formula  symmetry  system  method  remark  result  experiment
tetragonal Sn6CuSr  P4/mmm, No. 123  -  DFT-r2SCAN  -  calculated band gap 0.00 eV  -
hexagonal Rb2K4SbBi  P-6m2, No. 187  -  DFT-r2SCAN  -  formation energy -0.50 eV/atom  -
Ba7Fe7F34  C2/m  -  r2SCAN+U  the magnetic order is undecided  largest atomic moment 4.06 μB; magnetisation 0.10 T; lead of parallel spins over the best other order -28 meV per magnetic atom  -
cubic Al6Ir7Si8  Im-3m, No. 229  -  DFT-r2SCAN  -  density 9.21 g/cm³; cohesive energy 5.79 eV/atom; states at Fermi level 0.23 per eV per atom  -
tetragonal Zn4Cu4Ir  I4/mmm, No. 139  -  DFT-r2SCAN  -  quadrupole coupling size (Zn) 8.12 MHz; highest NQR line (Zn) 2.16 MHz  -
monoclinic BiLuO3  C2/c, No. 15  tin replacing bismuth  r2SCAN with HSE06 band edges  -  transition level below conduction band (+1/-1) 1.69 eV  -
monoclinic MnY2Na3S6  C2/m, No. 12  -  DFT-r2SCAN  -  energy above hull 53 meV/atom; cohesive energy 4.46 eV/atom; density 3.20 g/cm³  -
Sc3Ni11Ge4  P63/mmc  -  DFT-r2SCAN  -  field gradient Vzz (Sc) 0.77 ×10²¹ V/m²; field gradient's asymmetry (Sc) 0.06; quadrupole coupling size (Sc) 4.08 MHz; highest NQR line (Sc) 0.873 MHz  -
Ni  Fm-3m  -  r2SCAN+D3  -  lattice constant a 3.460 Å  a = 3.52 Å
monoclinic VAsTe4  C2/m, No. 12  -  r2SCAN + spin-orbit coupling  -  orbital moments (spins along [103], As) 0.002 μB; orbital moments (spins along b, V) -0.031 μB; orbital moments (spins along b, As) 0.000 μB  -
trigonal BiCs3Sb2O6  P-3m1, No. 164  -  DFT-r2SCAN  -  quadrupole coupling size (Sb) 371 MHz; highest NQR line (Sb) 111 MHz; field gradient Vzz (O) 10.4 ×10²¹ V/m²; field gradient's asymmetry (O) 0.01; quadrupole coupling size (O) 6.44 MHz; highest NQR line (O) 1.93 MHz  -
tetragonal Bi4Y5As  I4/mmm, No. 139  -  r2SCAN+rVV10  -  wavelength (dip in reflectance) 610 nm; reflectance (dip in reflectance) 39 %  -
orthorhombic In2Te  Cmcm, No. 63  -  DFT-HSE06  -  lowest optical phonon at the zone centre (negative if imaginary) 16.92 cm⁻¹  -
rhombohedral Ga2CaP2  R-3m, No. 166  -  DFT-r2SCAN  -  electrons per atom (filled shells, Ga 4s) 1.1; band centre from the valence band top (filled shells, Ga 4s) -7.83 eV; electrons per atom (filled shells, Ga 4p) 1.9; electrons per atom (filled shells, P 3p) 4.1; band centre from the valence band top (filled shells, P 3p) -3.87 eV  -
monoclinic TaRbO3  -  rubidium interstitial, under the most favorable growth conditions for the defect  r2SCAN with HSE06 band edges  further charges may be stable  formation energy with Fermi level in mid gap -0.37 eV  -
GaAlTe3  Cc  Al vacancy  r2SCAN+rVV10 with HSE06 band edges  further charges may be stable  zero phonon line (hole capture at charge -2) 1.01 eV; relaxation energy (hole capture at charge -2) 0.53 eV; mean phonon energy (hole capture at charge -2) 7 meV; lower bound on the Huang Rhys factor (hole capture at charge -2) 74.7; classical barrier to nonradiative capture (hole capture at charge -2) 0.11 eV; emission peak if radiative (hole capture at charge -2) 0.48 eV  -
hexagonal Ga2CuAgO4  P-6m2, No. 187  -  DFT-r2SCAN  -  gap slope with pressure 28.4 meV/GPa; calculated gap slope with log volume -4.58 eV; calculated least direct gap slope with log volume -5.54 eV; hydrostatic bulk modulus 161 GPa  -
tetragonal PdRh3  P4/mmm, No. 123  -  DFT-r2SCAN  -  volume 14.0 Å³/atom  -
monoclinic V2MnO6  C2/c, No. 15  -  r2SCAN+U  -  volume 14.0 Å³/atom  V2MnO6 (C2/m): volume 11.39 Å³/atom (diffraction)
Y4ZrRh3  I4/mcm  -  DFT-r2SCAN  -  site moments (Zr) 0.09 μB  -
orthorhombic Rh2FeZr5  Pbam, No. 55  -  DFT-r2SCAN  -  nearest neighbours (Zr–Fe) 2.31 Å; nearest neighbours (Zr–Rh) 2.69 Å  -
brannerite-type V2CdO6  C2/m, No. 12  -  DFT-r2SCAN  -  electron mass (along b) 1.5 m_e; electron mass (at 12° from the normal to the bc plane) 2.8 m_e; electron mass (at 12° from c) 7.5 m_e  -
α-V2O5  Pmmn, No. 59  chlorine replacing oxygen, 4e site (0.25, 0.1, 0.49)  DFT-HSE06  further charges may be stable  emission width at 300 K (hole capture at charge 0) 0.64 eV  -
monoclinic C15H18O7  P21, No. 4  -  r2SCAN+rVV10 shifted to the HSE06 gap  -  onset of direct absorption at 1 per μm 5.05 eV; calculated onset above band gap 0.01 eV; onset of direct absorption at 10 per μm 5.08 eV; direct absorption at 589 nm 0.00 per μm; efficiency of an ideal solar cell 0.5 μm thick by direct absorption 0.0 %  -